Calculated properties

LDA run on triclinic InPS2Se2 in P1 (remark: doubtful) finished: reciprocal of the direction-averaged inverse hole effective mass = 0.716 m0
r²SCAN+rVV10 run on rhombohedral Cr3RbCs3GeBr6Cl6 in R-3m finished: volumetric mass density = 4.15 g/cm³, E_hull (compound itself excluded from the hull) = 90 meV atom⁻¹, cohesive energy Ec = 3.33 eV per atom
r²SCAN+rVV10 run on (1 0 0) monoclinic Sn2OF2 surface in C2/m, Sn-terminated, with 2 F beneath finished: azimuthally averaged tensile surface stress = 0.0 N/m
r2SCAN run on Zr2Zn2Ga in C2/m finished: absorptive part of the interband relative permittivity at 3 eV = 12, absorptive part of the interband relative permittivity at 5 eV = 11
r²SCAN+rVV10 run on zinc metatitanate (0001)/magnesium sulfide (100) stack finished: work of separation W_sep = 0.68 J m-2, minimum distance across the interface d_min = 2.21 angstrom, potential step due to the interface dipole = -0.23 eV
r2SCAN run on hexagonal CuPtPa in P63/mmc finished: spectral reflectance R(λ) at 450 nm = 52 %, spectral reflectance R(λ) at 550 nm = 49 %, spectral reflectance R(λ) at 633 nm = 55 %, spectral reflectance R(λ) at 650 nm = 55 %
r2SCAN run on (1 1 0) cubic NiRh2Ge surface in Fm-3m, 4.2 Å film finished: surface energy per unit area = 1.67 J m-2
r²SCAN+rVV10 run on Yb2Te5O13 in P-1 finished: maximum spin moment within an atomic sphere = 0.94 μB
rVV10 run on trigonal CdNa2STe in P3m1 finished: lowest q = 0 optical phonon frequency ν_opt (minus sign if imaginary) = 73.53 cm-1
r2SCAN run on ZrZn/gallium nitride (000-1) interface finished: specific interface energy γi = -0.12 J m-2
r²SCAN+SOC run on hexagonal AuIn2Ni3 in P6/mmm finished: mean atomic volume = 16.6 Å³ per atom
r2SCAN run on TiIrGa5 in P4/mmm finished: L* value = 77, a* = -2, b* (CIELAB color) = 3, metric chroma C*ab = 4
r²SCAN with HSE06 band edges run on layered perovskite Ti2Ca3O7, substitutional nitrogen on the oxygen site (N(O)), site 8b at 0.08 0.04 0.24 (remark: further charges may be stable) finished: ZPL position for electron capture by a center of charge 0 = 2.35 eV
r²SCAN+U run on KMnCl2F in P4/mmm finished: per-atom electron population of the occupied K(3p) states = 6.0, DOS-weighted average of E − E_VBM over occupied K 3p states = -12.24 eV, per-atom electron population of the occupied Mn(3d) states = 5.2, DOS-weighted average of E − E_VBM over occupied Mn 3d states = -2.17 eV, per-atom electron population of the occupied Cl(3p) states = 5.7, DOS-weighted average of E − E_VBM over occupied Cl 3p states = -2.18 eV
r2SCAN run on Pd5AuSn4 in Immm, 119Sn Mössbauer spectrum finished: ⟨δ⟩ relative to CaSnO3 or SnO2 = 1.95 mm/s
r²SCANh run on monoclinic Cu2CaO3 in C2/c finished: calculated electronic band gap = 2.29 eV
HSE06 run on tetragonal CdPb3SSe3 in P4mm finished: cell length a = 4.266 angstrom, unit-cell edge length c = 11.96 angstrom, volumetric mass density = 7.651 g/cm³, average nearest-neighbor distance = 2.874 angstrom, mean nearest-neighbour (NN) distance of sulfur for a coordination number of 6 = 2.989 angstrom
r²SCAN+rVV10 run on (1 1 0) rock-salt CsH surface, terminated by a half-occupied layer of CsH, with CsH beneath, from the bulk band edges finished: surface ionisation energy = 3.40 eV
r²SCAN+DMFT at 600 K run on spinel Ti2LiO4 in Fd-3m finished: proportion of states on the magnetic ions at the poorer edge of the DMFT band gap, defined as 0 if the gap is absent or set by a broad band = 0.00 %
HSE06 run on orthorhombic MgSiN2 in Pna21 finished: calculated direct gap Eg^dir = 6.02 eV [experiment: MgSiN2 (Pna21): smallest direct gap 6.35 eV (film, optical transmittance)]
SevenNet-l3i5 (machine-learned potential) run on InGa4As4Sb in Cm finished: heat of formation = -0.28 eV per atom
r²SCAN+rVV10 run on monoclinic CuY3Te2 in C2/m finished: plasma energy = 2.26 eV, r.m.s. Fermi speed = 2.58 ×10⁵ m/s, product of electrical resistivity ρ and carrier mean free path λ = 27.0 ×10⁻¹⁶ Ω m², lowest plasma frequency ωp = 1.76 eV, largest principal value of ωp = 2.50 eV, ρ × λ (best axis) = 22.2 ×10⁻¹⁶ Ω m²
HSE06 run on Pb2B2SiO7 in P-421m finished: calculated electronic band gap = 4.15 eV
r²SCAN+rVV10 run on Zr5Te4(110)/strontium selenide (100) stack finished: minimum distance across the interface d_min = 3.06 angstrom, potential step due to the interface dipole = 0.71 eV
r2SCAN run on monoclinic InPtPd6 in C2/m finished: NN Pd–Pd separation = 2.76 angstrom, NN Pd–Pt separation = 2.77 angstrom, NN Pd–In separation = 2.79 angstrom
r2SCAN run on tetragonal GaTi2ScN in P4/mmm finished: real part of the relative permittivity at 633 nm = 13, Im(ε) at 633 nm = 20
HSE06 + spin-orbit coupling run on junction between Si0.5Ge0.5 and Si0.90625Sn0.09375 on Ge(001) finished: calculated band gap of Si0.5Ge0.5 = 0.668 eV
r2SCAN run on tetragonal Ru4TaHf3 in P4/mmm finished: K0 = 222 GPa
r²SCAN+rVV10 run on PbSb2 in P4/nmm finished: mean interband contribution to Im ε between 800 and 2500 nm = 99.7, average C_abs/V of a small sphere in water (λ = 700–1350 nm) = 1.0 μm² per μm³, average C_abs/V of a small sphere in water (λ = 400–700 nm) = 6.3 μm² per μm³
TM run on tetragonal Al4Fe5Si in P4/mmm, +3% biaxial strain in the (110) plane, other dimensions held finished: DOS within ~0.2 eV of EF = 1.050 states/eV per atom, spin polarization ratio near the Fermi energy = -40.37 %, largest atomic spin magnetic moment = 0.867 μB
r2SCAN run on (1 1 0) tetragonal Cu3Ag7 surface in P4/mmm, 4.0 Å film finished: average nearest-neighbor distance = 2.660 angstrom, slab thickness between the outermost nuclei = 2.464 angstrom, shortest interatomic distance d_min = 2.425 angstrom
r2SCAN run on rhombohedral OsThH6 in R-3m finished: mean atoms-in-molecules (AIM) charge on Th = 2.39 e, mean atoms-in-molecules (AIM) charge on Os = 0.07 e, mean atoms-in-molecules (AIM) charge on H = -0.41 e